## chrysene (C18H12)
DFT (LDA) results
theoretical band gap: 2.32 eV
observed: optical gap = 3.3 eV (20 K, transmission EELS)

## ZrO2/Mn interface
r2SCAN with HSE06 band edges results
remark: a learned potential made the glass; doubtful
barrier height ΦBp: 3.705 eV